DFT results

SevenNet-l3i5 (machine-learned potential) gives CdSc2Zr (P4/mmm) (remark: without LO-TO splitting) a top optical phonon of 162 cm⁻¹.
PET-OMat-S (machine-learned potential) gives BaGa (R-3m) (+3% strain applied along the [11-20] axis) (remark: without LO-TO splitting) a top optical phonon of 189 cm⁻¹.
PBEsol gives cubic LiK2AlCl6 (Fm-3m, no. 225) (remark: without LO-TO splitting) a top optical phonon of 361 cm⁻¹.
r²SCAN gives Rb<sub>2</sub>SeI<sub>4</sub> (I4/mmm) (remark: without LO-TO splitting) a top optical phonon of 140 cm⁻¹.
MACE-MPA-0 (machine-learned potential) gives LaCuGaAl<sub>2</sub> (Imm2) (remark: without LO-TO splitting) a top optical phonon of 301 cm⁻¹.
r2SCANh gives monoclinic double perovskite Sr<sub>2</sub>DyTaO<sub>6</sub> (remark: without LO-TO splitting) a top optical phonon of 817 cm⁻¹.
r²SCAN gives CoCu<sub>2</sub>Sn<sub>2</sub> (P-6m2) (remark: without LO-TO splitting) a top optical phonon of 263 cm⁻¹.
PBEsol gives orthorhombic Cr2AuN (Pmmn, no. 59) (remark: not the ground state; doubtful; without LO-TO splitting) a top optical phonon of 625 cm⁻¹.
r2SCAN+D3(BJ) gives Bi2Te3-type diindium tritelluride (+1.5% strain applied along the [11-20] axis) (remark: without LO-TO splitting) a top optical phonon of 154 cm⁻¹.
PET-MAD-S 1.6 (machine-learned potential) gives BaAl2C2 (P-3m1) (remark: without LO-TO splitting) a top optical phonon of 574 cm⁻¹.
r²SCAN predicts that NaInGeF6 (P312) (remark: without LO-TO splitting) has a top optical phonon of 595 cm⁻¹.
r²SCAN predicts that K4H2ClBr (P2/m) (at 2 GPa) (remark: without LO-TO splitting) has a top optical phonon of 707 cm⁻¹.
r²SCAN predicts that Ag<sub>2</sub>Cr<sub>2</sub>GeS<sub>6</sub> (C2/m) (remark: without LO-TO splitting) has a top optical phonon of 405 cm⁻¹.
Measurements on CaSO4 (Cmcm) find a highest zone-centre phonon of 1160 cm⁻¹ (Raman). r²SCAN predicts that gamma-calcium sulphate (P6<sub>2</sub>22) (remark: without LO-TO splitting) has a top optical phonon of 1182 cm⁻¹.
PBEsol gives NbAl (Cmcm) (remark: without LO-TO splitting) a top optical phonon of 472 cm⁻¹.
LDA predicts that YNiB<sub>2</sub> (Amm2) (remark: without LO-TO splitting) has a top optical phonon of 1035 cm⁻¹.
PET-OMat-S+D3(BJ) (machine-learned potential) predicts that ScSb<sub>3</sub>Se<sub>4</sub>Te<sub>2</sub> (Cm) (remark: without LO-TO splitting) has a top optical phonon of 235 cm⁻¹.
r2SCAN+rVV10 predicts that CaCdSiS<sub>4</sub> (Ama2) (remark: without LO-TO splitting) has a top optical phonon of 546 cm⁻¹.
r²SCAN gives SrAl<sub>2</sub>GeO<sub>6</sub> (C2/c) (remark: without LO-TO splitting) a top optical phonon of 928 cm⁻¹.
PBEsol predicts that RhNiAl<sub>2</sub> (Cm) (remark: without LO-TO splitting) has a top optical phonon of 380 cm⁻¹.
In the lab, Se (P3121) shows a highest zone-centre phonon of 237 cm⁻¹ (trigonal selenium, single crystal, A1, Raman). r²SCAN predicts that selenium (Se) (P3<sub>1</sub>21) (remark: doubtful: it relaxed to a cell whose proportions differ from the given one's by over 8%; without LO-TO splitting) has a top optical phonon of 246 cm⁻¹.
HSE06 gives NbNi5 (Cmmm) (remark: without LO-TO splitting) a top optical phonon of 264 cm⁻¹.
PET-OMat-S (machine-learned potential) predicts that CePdP (P6<sub>3</sub>/mmc) (remark: without LO-TO splitting) has a top optical phonon of 294 cm⁻¹.
r²SCAN predicts that K<sub>2</sub>Mg(SeO<sub>3</sub>)<sub>2</sub> (R-3m) (remark: without LO-TO splitting) has a top optical phonon of 825 cm⁻¹.
rVV10 predicts that Cd<sub>3</sub>Zn<sub>3</sub>Te<sub>5</sub>Se (Cm) (remark: without LO-TO splitting) has a top optical phonon of 182 cm⁻¹.
r²SCAN predicts that Al2Ti2SnSi2O13 (P312) (remark: without LO-TO splitting) has a top optical phonon of 1225 cm⁻¹.
PBEsol gives BaIn<sub>2</sub>H<sub>2</sub> (P-3m1) (remark: without LO-TO splitting) a top optical phonon of 1194 cm⁻¹.
In the lab, MgV2O6 (C2/m) shows a highest zone-centre phonon of 922 cm⁻¹ (monoclinic brannerite-type, powder, 300 K, Raman). r2SCAN+U gives brannerite-type magnesium metavanadate (remark: without LO-TO splitting) a top optical phonon of 958 cm⁻¹.
SevenNet-l3i5 (machine-learned potential) predicts that AlB2-type zirconium diboride (P6/mmm) (-2.4% strain applied along the [1-100] axis) (remark: without LO-TO splitting) has a top optical phonon of 797 cm⁻¹.
rVV10 gives TiPt<sub>2</sub>Se<sub>5</sub>Te (Cm) (P = 1.5 GPa) (remark: without LO-TO splitting) a top optical phonon of 292 cm⁻¹.
r²SCAN predicts that Rb3LuV2O8 (P-3m1) (remark: has imaginary modes; without LO-TO splitting) has a top optical phonon of 957 cm⁻¹.
r²SCAN gives Co<sub>3</sub>In<sub>2</sub>B<sub>2</sub> (Cmmm) (remark: doubtful; without LO-TO splitting) a top optical phonon of 824 cm⁻¹.